DFT results

Crystal; Symmetry; Method; Shear modulus of a randomly oriented polycrystal [GPa]; Polycrystalline Young's modulus E [GPa]; ν_iso; C11 [GPa]; C12 [GPa]; C13 [GPa]; experiment
rock salt EuTe; -; HSE06+D3; 26.4; 65.0; 0.229; 110; 5.0; 5.0; C11 93.6 GPa (single crystal, 77.6 K, ultrasonic velocities), C12 6.7 GPa (77.6 K)
matlockite-type PbBrF; -; SCAN; 17.0; 44.7; 0.312; 78.5; 38.2; 33.4; -
hcp Tm; P63/mmc; OFR2; 32.9; 80.4; 0.221; 94.2; 29.8; 22.2; shear modulus 30.4 GPa, Young's modulus 75.8 GPa, Poisson's ratio 0.213 (hcp, 300 K), C11 92.5 GPa (ultrasonic velocities at room temperature), C12 33.5 GPa (ultrasonic velocities at room temperature)
MnB4; P21/c; PBE0; 281; 639; 0.136; 590; 81.6; 111; -
gupeiite (Fe₃Si); -; PBEsol; 111; 286; 0.282; 303; 176; 176; shear modulus 88 GPa (experimental value quoted from Rausch and Kayser), Young's modulus 200 GPa (polycrystal, 293 K, flexural resonance), C11 234.09 GPa (DO3), C12 156 GPa (single crystal, 293 K, ultrasonic)
alpha-spodumene (LiAlSi₂O₆); -; AM05; 77.6; 195; 0.257; 207; 89.1; 98.1; "shear modulus 72 GPa (spodumene, single crystal, 298 K, isotropic average), Poisson's ratio 0.26 (spodumene, isotropic Voigt-Reuss-Hill average from single-crystal elastic constants); LiAlSi2O6 (keatite type, P41212): Young's modulus 118 GPa (ceramic)"
Ca₂CuO₃; Immm; rev-vdW-DF2; 66.7; 169; 0.264; 184; 34.6; 47.8; -
AlB2-type TiB2; P6/mmm; rev-vdW-DF2; 258; 581; 0.124; 653; 70.0; 110; shear modulus 263 GPa (isotropic average), Young's modulus 540 GPa (ceramic, density 4.5 g/cm3), Poisson's ratio 0.11 (ceramic, hot pressed), C11 660 GPa (single crystal, dynamic resonance), C12 49 GPa (by resonant ultrasound spectroscopy, on a single crystal), C13 95.25 GPa (single crystal, 300 K)
h-HoMnO₃; -; r²SCAN0; 86.9; 225; 0.298; 256; 126; 142; -